Simulation summary

Compound	Space group	lab value	Method	Result
Ba2Mg2Ag	C2/c	-	r²SCAN	d ln M/d ln V 1.12
L12 VPd3	-	VPd3 (I4/mmm): bulk modulus = 180.3 GPa (ultrasonic sound velocities at 10 MHz)	r²SCAN	d ln M/d ln V 1.31; inverse volume compressibility 179 GPa
Y2WMnSi2C	Cm	-	r²SCAN	d ln M/d ln V 2.43; inverse volume compressibility 119 GPa
YCo3Zn2	P6/mmm	-	r²SCAN	d ln M/d ln V 0.67; inverse volume compressibility 126 GPa